Al2Mo3O12 (Pbcn)
functional: r²SCAN, harmonic, at constant volume
harmonic heat capacity at 298 K by r2SCAN: 298 J/(mol K)

YCu4Zn8 intermetallic (I4/mmm)
functional: r²SCAN, quasi-harmonic to first order, at constant pressure, with the electrons' part, if any
heat capacity at constant pressure at 300 K by r2SCAN: 325 J/(mol K)

TiNbCu4Al2 intermetallic (P4/mmm), +1% biaxial strain in the (001) plane
functional: PBEsol+DMFT
electronic heat capacity coefficient γ: 18.120 mJ/(mol K²)

ZrGeTeSe3 (Cmc21)
functional: r²SCAN+rVV10
isochoric heat capacity (50 K): 51.6 J/(mol K)
isochoric heat capacity (100 K): 102.6 J/(mol K)
isochoric heat capacity (200 K): 134.4 J/(mol K)
isochoric heat capacity (298 K): 142.2 J/(mol K)
isochoric heat capacity (600 K): 147.6 J/(mol K)
isochoric heat capacity (1000 K): 148.8 J/(mol K)

amorphous As41Ge29Te30
functional: r²SCAN+rVV10
remark: a learned potential made the glass
vibrational entropy at 300 K: 4.99 k_B per atom
zero-point energy: 25.1 meV/atom

Mg4RhNi intermetallic (I422)
functional: PBEsol+DMFT
electronic heat capacity coefficient γ: 6.966 mJ/(mol K²)

BaMgGa (Pnma)
functional: r2SCAN
energy above hull: 47 meV/atom
cohesive energy: 2.52 eV/atom
states at Fermi level: 0.94 per eV per atom
unenhanced Sommerfeld coefficient: 6.69 mJ/(mol K²)
density: 4.33 g/cm³

barium cobalt boride (BaCo2B2) (I4/mmm)
functional: PBEsol+DMFT
electronic heat capacity coefficient γ: 4.620 mJ/(mol K²)

strontium copper cobalt oxide (Sr2Cu2CoO7) (P1)
functional: r²SCAN+U
energy above hull: 218 meV/atom
states at Fermi level: 0.29 per eV per atom
unenhanced Sommerfeld coefficient: 8.2 mJ/(mol K²)
density: 5.19 g/cm³

indium aluminum oxide (InAlO3) (P6_3/mmc)
functional: PBEsol
entropy at 298.15 K: 80.40 J/(mol K)

scandium cobalt copper carbide (Sc2CoCuC) (P4/mmm)
functional: r2SCAN
energy above hull: 55 meV/atom
cohesive energy: 5.23 eV/atom
states at Fermi level: 0.30 per eV per atom
unenhanced Sommerfeld coefficient: 3.55 mJ/(mol K²)
density: 5.09 g/cm³

chromium boride (Cr2B) (Fddd), +2.4% biaxial strain in the (001) plane
functional: PBEsol+DMFT
electronic heat capacity coefficient γ: 8.385 mJ/(mol K²)
experimental value: Cr2B (Fddd): Sommerfeld coefficient 11.1 mJ/(mol K²) (from 2 to 10 K, from the heat capacity, on a polycrystal)